Computed values

Within r2SCAN + spin-orbit coupling, the potassium cadmium arsenide K4CdAs2 [R-3m, no. 166] (remark: The undoped crystal's own electrons and holes change the coefficient by 10 μV/K or more up to 10¹⁹ per cm³ at 900 K, and the second set's often at heavier doping and lower temperature too. Those values, of which some even have their sign reversed, hang on the gap, and on giving electrons and holes the same relaxation time. r2SCAN usually makes a gap too narrow. HSE06 gives these bands a gap of 1.28 eV) is found to have a Seebeck coefficient Sa of the undoped material at 600 K of -696 μV K⁻¹, a Seebeck coefficient Sa of the undoped material at 900 K of -478 μV K⁻¹, a Seebeck tensor component Scc at 600 K without doping of -818 μV K⁻¹ and a Seebeck tensor component Scc at 900 K without doping of -558 μV K⁻¹.
Within HSE06 + spin-orbit coupling, holes in the valence band of magnesite (magnesium carbonate) [R-3c, no. 167] is found to have a (PF/τ)_max (300 K) of 45 ×10¹⁰ W/(m K² s), a (PF/τ)_max (600 K) of 64 ×10¹⁰ W/(m K² s) and a (PF/τ)_max (900 K) of 68 ×10¹⁰ W/(m K² s).
Within RPA@PBEsol, the Mo-Co compound MoCo3 [P-6m2, no. 187] (remark: doubtful: it includes the strain energy of another functional's geometry) is found to have an E_f of 0.19 eV atom⁻¹. As measured, MoCo3 (P63/mmc) has a formation enthalpy of -21.2 kJ/mol (298 K, solid-electrolyte emf data).
Within r2SCAN+rVV10, the (10-11) surface of Rb3Sc2Cl9 [R-3c] (ending in Cl (out of RbCl3) over RbCl2 (out of RbCl3), Sc, Cl, RbCl, Cl, Sc, RbCl3, RbCl3 and Sc) is found to have a half the trace of the surface stress tensor (tensile positive) of 0.2 N/m.
the radium thorium sulfide Ra2ThS4 [Pbam, no. 55] was studied in HSE, where its calculated smallest direct band-gap energy Eg,dir equals 3.47 eV, its calculated energy gap including spin-orbit interaction equals 3.44 eV and its calculated Eg^dir (with SOC) equals 3.44 eV.
Within HSE, ordered GeTe0.5Se0.5 [R-3m, no. 166] is found to have a calculated smallest direct band-gap energy Eg,dir of 0.53 eV.
BaZn [Cmcm] was studied in GGA-PBEsol, where its bulk resistivity at room temperature equals 87.4 μΩ cm.
the calcium chromium fluoride CaCrF6 [R-3, no. 148] was studied in r2SCAN+U, where its Cr 3d orbital occupancy per atom equals 3.6, its band center ε_3d − E_VBM of occupied Cr states equals -3.29 eV, its F 2p orbital occupancy per atom equals 5.6 and its band center ε_2p − E_VBM of occupied F states equals -2.93 eV.
Within r2SCAN+U, the silver plutonium oxide Ag2PuO4 [Cmmm, no. 65] is found to have an abs(m_spin) on Pu (SOC) of 1.52 Bohr magnetons and a spin contribution to the total magnetic moment with SOC of 1.85 μB per formula unit.
the La-ended La2SiO5(010) (X1 oxyorthosilicate structure)/Ni(111) interface was studied in r2SCAN+rVV10 (remark: this method failed a lab check: a work of adhesion's change between two substrates), where its interfacial work of separation equals 1.22 J/m², its work of adhesion Wad (at most 2γ_metal) equals 1.22 J/m² and its contact angle equals 120 deg.
Within r²SCAN, the magnesium rhodium aluminum boride Mg2Rh5AlB2 [P4/mbm, no. 127] is found to have an ωp of 4.23 eV, an rms band velocity at the Fermi level of 5.89 ×10⁵ m/s, a product of resistivity and mean free path of 16.8 ×10⁻¹⁶ Ω m², a smallest intraband plasma frequency of 3.36 eV, a Drude plasma energy (maximum over directions) of 5.58 eV and a ρλ along the most favorable axis of 9.61 ×10⁻¹⁶ Ω m².
the Sc-Ni-Pt compound Sc3Ni8Pt [R3m, no. 160] was studied in r²SCAN, where its average Bader volume per Sc atom equals 10.2 Å3, its average Bader volume per Ni atom equals 13.2 Å3 and its average Bader volume per Pt atom equals 20.1 Å3.
LaRh3In2 [P6/mmm] was studied in r²SCAN, where its shortest Rh–In distance equals 2.73 Å and its shortest La–Rh distance equals 2.87 Å.
Within GGA-PBEsol, CaAuF5 [P-1] (-0.5% biaxial strain in the (001) plane) (remark: without LO-TO splitting) is found to have a top zone-centre optical mode of 597 cm-1.
the bismuth scandium titanium oxide Bi3ScTi3O12 [Pc, no. 7] was studied in r²SCAN, where its scandium electric field gradient (Vzz) equals 3.61 ×10²¹ V/m², its EFG asymmetry parameter η at the Sc site equals 0.63, its absolute value of the nuclear quadrupole coupling constant of scandium equals 19.2 MHz and its highest NQR transition frequency for Sc equals 3.94 MHz.
Ag2VO(P2O7) [P2_1/c, no. 14] was studied in r2SCAN+U, where its elastic tensor component C44 equals 18.1 GPa, its elastic tensor component C55 equals 37.5 GPa, its elastic tensor component C66 equals 22.5 GPa, its elastic tensor component C15 equals 14.7 GPa, its elastic tensor component C25 equals -0.3 GPa and its elastic tensor component C35 equals -5.3 GPa.
Within GGA-PBEsol, RbCdSbBr5Cl [P1, no. 1] is found to have an average high-frequency dielectric constant of 3.643 and a zero-frequency electronic refractive index (directional average) of 1.909.
Within r²SCAN, Pd3Ag2Sb2 [R-3m] is found to have an elastic tensor component C11 of 167 GPa, an elastic tensor component C12 of 120 GPa, an elastic tensor component C13 of 64.0 GPa, an elastic tensor component C33 of 152 GPa, an elastic tensor component C44 of 17.5 GPa and an elastic tensor component C14 of 17.6 GPa.
Within r2SCAN+rVV10, LaAuBi [R-3m] (remark: metallic, and in good metals electrons carry most of the heat) is found to have a bulk modulus divided by modulus of rigidity of 3.03, a longitudinal speed of sound of 3.04 km/s, a vt of 1.45 km/s, a Debye-averaged speed of sound of 1.63 km/s, a Debye temperature θD of 158 K and a theoretical minimum κL of 0.35 W/mK.
Within r2SCAN+rVV10, ordered Sc0.5In0.25Al0.25N [R3m, no. 160] is found to have an E_f of -1.43 eV atom⁻¹.
Within r2SCAN+U, the neutral V_O defect in strontium aluminum molybdenum oxide Sr4AlMoO8 [Cmmm, no. 65] (O-rich chemical potentials, position 4i, (x, y, z) = (0, 0.15, 0)) is found to have an E_form of 4.23 eV.
Within r²SCAN, S on O's site next to Sn on Ga's site in β-Ga2O3 [C2/m] is found to have an association energy (S_O^{••} + Sn_Ga^{•} -> (S_O-Sn_Ga)^{•••}, energy cost of separating the pair) of -0.97 eV and an association energy (S_O^{×} + Sn_Ga^{•} -> (S_O-Sn_Ga)^{•}, energy cost of separating the pair) of -0.19 eV.
MnNi2Pt3 [Cmmm] was studied in r²SCAN, where its Fermi-level DOS including spin-orbit effects equals 0.73 per eV per atom and its SOC-corrected cohesive energy equals 4.95 eV atom⁻¹.
Pb3O(BO3)F [Pbcm, no. 57] was studied in r2SCAN+rVV10, where its mh* along a equals 0.80 m_e, its b-axis hole effective mass equals 2.5 m_e and its hole eff. mass (c direction) equals 4.1 m_e.
Within GGA-PBEsol, rock-salt yttrium mononitride [Fm-3m, no. 225] is found to have an E_f of -1.85 eV atom⁻¹. In experiments on it, the formation enthalpy is -299.2 kJ/mol (cubic, 298 K).
Within r²SCAN, the Ta-V-Mn compound Ta2VMn [P4/mmm, no. 123] is found to have a Ta 5d partial density of states at the Fermi level per eV per Ta atom of 0.62, a V 3d partial density of states at the Fermi level per eV per V atom of 1.52 and a Mn 3d partial density of states at the Fermi level per eV per Mn atom of 0.60.
Within r2SCAN + spin-orbit coupling, holes in Rb2PtI6 [Fm-3m] (remark: The undoped crystal's own electrons and holes change the coefficient by 10 μV/K or more up to 10¹⁹ per cm³ at 600 K and up to 10²⁰ at 900 K, and the second set's often at heavier doping and lower temperature too. Those values, of which some even have their sign reversed, hang on the gap, and on giving electrons and holes the same relaxation time. r2SCAN usually makes a gap too narrow. HSE06 gives these bands a gap of 0.91 eV) is found to have a S at carrier concentration 1e+18 cm⁻³ and T = 300 K of 565 μV K⁻¹, a S at carrier concentration 1e+19 cm⁻³ and T = 300 K of 369 μV K⁻¹, a S at carrier concentration 1e+20 cm⁻³ and T = 300 K of 187 μV K⁻¹ and a S at carrier concentration 1e+21 cm⁻³ and T = 300 K of 72 μV K⁻¹.
Bi2(CO3)3 (bismuth(III) carbonate) [I2_13, no. 199] was studied in r²SCAN, where its O 2p orbital occupancy per atom equals 4.7 and its band center ε_2p − E_VBM of occupied O states equals -3.28 eV.
the sodium silver actinium chloride Na2AgAcCl6 [R3, no. 146] was studied in HSE, where its calculated smallest direct band-gap energy Eg,dir equals 5.30 eV, its calculated energy gap including spin-orbit interaction equals 5.11 eV and its calculated Eg^dir (with SOC) equals 5.26 eV.
CrS6F2 [C2/m, no. 12] was studied in HSE, where its calculated band-gap energy equals 2.13 eV.
Within r2SCAN with HSE06 band edges, the Li_Mg defect in Mg2GaPN4 [Pmn2_1, no. 31] (in the growth regime where the defect forms most readily) (remark: further charges may be stable) is found to have a defect formation enthalpy with the Fermi energy at midgap of 0.73 eV.
Within r2SCAN+U, Mn3NpO6F2 [C2/m, no. 12] is found to have a 300 K effective density of valence-band states NV of 1.5e+20 per cm³, an energy separation to the next valence band of the same spin of 0.39 eV and a splitting between the highest spin-up and highest spin-down valence states of 1.70 eV.